Simulation summary

formula & space group & functional & Debye temp. [K] & measured \\
\hline
Ti2GeC MAX phase & P63/mmc & DFT-HSE06 & 640 & Debye temperature 728 K (211 MAX phase, from elastic constants) \\
A15 Nb3Al & Pm-3n & HSE06+D3 & 279 & Debye temperature 283 K (calorimetric, low-temperature specific heat) \\